Simulation summary

According to PBE, cesium hexafluorophosphate (R-3m) has an average volume per atom of 18.1 Å³ per atom.

At the r2SCAN level, TlFeSe2 (I-4m2) shows a conduction-band effective mass of 1.82 m_0.

At the r2SCAN level, C<sub>4</sub>K<sub>3</sub>Pt<sub>2</sub>Rb (P6<sub>3</sub>mc) shows a shear modulus μ of 18 GPa and a Young modulus of 47 GPa.

According to PBE+D3(BJ), a freestanding sheet of MoS<sub>4</sub>Sn (Pmmn) (2 layers) has a cleavage energy of 0.47 J m⁻².

According to r²SCAN+rVV10, Tl2HgTe4 (I-4) has a volumetric mass density of 7.42 g/cm3, a formation energy with respect to competing phases of 75 meV per atom and a cohesive energy per atom of 2.34 eV atom⁻¹.

At the revPBE level, L12 Ir<sub>3</sub>Zr (Pm-3m) shows a frequency of the lowest Γ-point optical mode (negative values denote imaginary frequencies) of 136.5 1/cm.

At the LDA level, ordered Sc<sub>0.5</sub>Al<sub>0.5</sub>N (R3m) (remark: doubtful: the k-points may have missed a band edge, or a crossing of bands) shows a conduction-band effective mass of 1.49 m_0.

At the r²SCAN+D3(BJ) level, a freestanding sheet of MoS<sub>3</sub>SeW (Cm) (2 layers) shows a cleavage energy of 0.47 J m⁻².

At the r²SCAN+D4 level, LaTaON2 (Ima2) shows a formation energy from the elements of -2.30 eV atom⁻¹.

According to r2SCAN, ScInAlN3 (P3m1) has a conduction-band effective mass of 0.57 m_0.

At the r2SCAN level, Ni<sub>2</sub>ScZr<sub>3</sub> (Pmc2<sub>1</sub>) shows a spectral width of the hyperbolic region of 0.00 eV, a chroma of 2, a CIE L* of 75, a CIELAB a* of 2, a CIELAB yellow-blue coordinate b* of -1 and a minimum principal-axis plasma energy ħω_p,min of 1.76 eV.

According to r2SCAN, As<sub>2</sub>Ba<sub>3</sub>H<sub>4</sub>Ni<sub>2</sub> (I4/mmm) has a formation energy from the elements of -0.67 eV atom⁻¹.

At the r²SCAN, averaged at 300 K level, Cu<sub>3</sub>S<sub>2</sub>Se<sub>2</sub>V (Cmm2) shows an average effective mass of holes of 0.83 m_0.

At the r2SCAN level, Al<sub>3</sub>Ge<sub>3</sub>H<sub>3</sub>Pb<sub>2</sub>Sr (R3) shows a conduction-band effective mass of 0.20 m_0.

According to HSE06, LaZn3N3 (P63/m) has a computed minimum direct band gap of 1.73 eV, a volumetric mass density of 6.02 g/cm3 and a formation energy with respect to competing phases of 1 meV per atom.

At the HSE06@PBE level, Cl<sub>6</sub>Li<sub>2</sub>Pt (Fm-3m) shows a computed bandgap of 2.92 eV.

At the r2SCAN level, sodium hydrosulfide (P2<sub>1</sub>/m) shows a volumetric mass density of 1.83 g/cm3, a formation energy with respect to competing phases of -90 meV per atom and a cohesive energy per atom of 2.93 eV atom⁻¹. Experiment gives NaHS (R-3m) a density of 1.79 g/cm³ (298 K).

According to r2SCAN, LaPPt (P6<sub>3</sub>/mmc) has a volumetric mass density of 9.52 g/cm3, a cohesive energy per atom of 5.88 eV atom⁻¹ and a density of states at the Fermi level of 0.29 per eV per atom.

At the r²SCAN fit to orders level, IrLi<sub>4</sub>O<sub>6</sub>Zn (C2) (transition: Néel) shows a Curie-Weiss temperature from energy mapping of -287 K.

According to PET-OMAD-S (machine-learned potential), C<sub>8</sub>Si<sub>5</sub>Ti<sub>3</sub> (P-4) has an average volume per atom of 11.3 Å³ per atom.

According to PBE, CNNaO (R3m) has a formation energy from the elements of -0.95 eV atom⁻¹. Measurements on it find a formation enthalpy of -405 kJ/mol (298.15 K, critically evaluated thermochemical data).

At the a calculation of effective masses (r²SCAN on HSE06's structure, without spin-orbit coupling) level, cubic calcium metasilicate perovskite shows a smallest principal effective mass of holes of 1.52 m_0, a hole effective mass in the heaviest direction of 1.52 m_0, a separation ΔE between the top valence band and the next lower band at the hole band edge of 0.00 eV, a smallest splitting between the lowest and next conduction bands near the conduction band minimum of 0.72 eV and a minimum VB1–VB2 splitting over states near the VBM of 0.00 eV.

At the r2SCAN level, Co<sub>2</sub>O<sub>6</sub>PrTm (R3) (remark: 4f moments left out) shows a net spin moment of 0.00 μ_B/atom.

According to r²SCAN+rVV10, Cd<sub>2</sub>InNaS<sub>4</sub> (R-3m) has a net spin moment of 0.00 μ_B/atom.

According to r2SCAN, CoHfSn (F-43m) has a maximum local magnetic moment of 1.01 μB, a μ<sub>0M</sub> of 0.00 T, an absolute spin polarisation at the Fermi level of 0.0 % and a ferromagnetic stabilization energy relative to the lowest competing magnetic order of -14 meV per magnetic atom.

At the G₀W₀@r²SCAN, before the exciton level, ordered Sr<sub>0.5</sub>Ca<sub>0.5</sub>O (R-3m) shows a computed G0W0 band gap without excitonic effects of 5.86 eV.

According to r²SCAN+U fit to orders, F<sub>5</sub>MnPd (C2/c) has a Curie-Weiss temperature from energy mapping of -58 K and a mean-field Néel temperature T_N from energy mapping of 240 K.

According to HSE06@PBE, MgO<sub>6</sub>Sn<sub>2</sub>Zn (R3) (at 6 GPa) has a computed direct band gap of 4.097 eV.

At the PBE level, B<sub>4</sub>BaIr<sub>4</sub> (P4<sub>2</sub>/n) shows a net spin moment of 0.00 μ_B/atom.

According to r2SCAN, ringwoodite (magnesium orthosilicate) has a bulk modulus K of 192 GPa. In the lab, it shows a bulk modulus of 184 GPa (γ (γ-spinel), adiabatic).

At the r²SCAN+rVV10 level, GaLi<sub>2</sub>NaP<sub>2</sub> (I-42d) shows a formation energy from the elements of -0.62 eV atom⁻¹.

According to r²SCAN+rVV10, scandium(III) sulfide (I4<sub>1</sub>/amd) (no spin) has a volumetric mass density of 2.94 g/cm3 and a cohesive energy per atom of 5.64 eV atom⁻¹. When Sc2S3 (Fddd) is measured, the density is 2.89 g/cm³ (pycnometer) and the cohesive energy is 5.71 eV per atom (heats of formation).